## K2IrCl6 (Fm-3m, 36 atoms per cell, 0.3 K, neutron powder diffraction)
Experimental results
unit cell volume: 902.4 Å³, or 25.07 Å³ per atom

## ErRe2 (MgZn2 type (C14), P63/mmc, Z = 4)
Experimental results
unit cell volume: 218.1 Å³, or 18.18 Å³ per atom

## LiCu2O2 (orthorhombic, Pnma, Z = 4, Pnma setting, diffraction)
Experimental results
unit cell volume: 203.5 Å³, or 10.18 Å³ per atom

## La4RuMg (F-43m, Z = 16, powder X-ray diffraction)
Experimental results
unit cell volume: 2946 Å³, or 30.69 Å³ per atom